Pb₆MoO₆(BO₃)₂ [Cmcm, #63] | r2SCAN+rVV10 | bulk modulus 44 GPa
Cu₂RhGa [P4/mmm, #123] | r²SCAN | bulk modulus 183 GPa
NbCoGa₂ [P4/mmm, #123] | HSE06 | bulk modulus 150 GPa
Nb₄GeC₃ [P6₃/mmc, #194] | PET-OMAD-S (machine-learned potential) | bulk modulus 209 GPa
Re₃Si [Fm-3m, #225], on the lattice of Ti3Si | r²SCAN | bulk modulus 208 GPa
NbCu [P4/mmm, #123] | PBEsol | bulk modulus 182 GPa
SrHfCu₄Al₂ [P-6m2, #187] | MACE-MPA-0 (machine-learned potential) | bulk modulus 68 GPa
RbBiIn2I6 [R3] | HISS | bulk modulus 11 GPa
Cr2Se2S [C2/c] | r2SCAN+rVV10 | bulk modulus 68 GPa
Y₅AuAl₄ [P4/mmm, #123] | r²SCAN | bulk modulus 70 GPa
TiV₃In₂C₂ [P3m1, #156] | r²SCAN | bulk modulus 140 GPa
Ca3Bi2Sb [P63/mcm] | PBEsol | bulk modulus 37 GPa
dolomite CaMg(CO3)2 [R-3] | r²SCAN | bulk modulus 99 GPa [experiment: bulk modulus = 94 GPa (single crystal, single-crystal X-ray compression)]
Mn4GeAs3 [Pmm2] | r²SCAN | bulk modulus 65 GPa
Ta3NbGa2C2 [P3m1] | r²SCAN | bulk modulus 205 GPa
Hf₂Co₂Ir₂GaAl [P-4m2, #115] | r²SCAN | bulk modulus 197 GPa
ZrNi2Zn3 [P6/mmm] | r²SCAN | bulk modulus 148 GPa
SrBiFeTiO₆ [R3, #146] | r2SCAN+U | bulk modulus 122 GPa
ZrCoSi [Pnma, #62] | r²SCAN | bulk modulus 165 GPa
C7H5O2I [P21] | r2SCAN+rVV10 | bulk modulus 14 GPa
KRhSe2 [R-3m] | PET-OMAD-S (machine-learned potential) | bulk modulus 55 GPa
C₁₈H₃₂O₂₂Y₂ [P-1, #2] | r2SCAN+rVV10 | bulk modulus 26 GPa
Mg2Cd2Te3Se [Cmm2] | r2SCAN+rVV10 | bulk modulus 43 GPa
Sc₈C₂BiPb₃ [Amm2, #38] | PET-OMat-S (machine-learned potential) | bulk modulus 72 GPa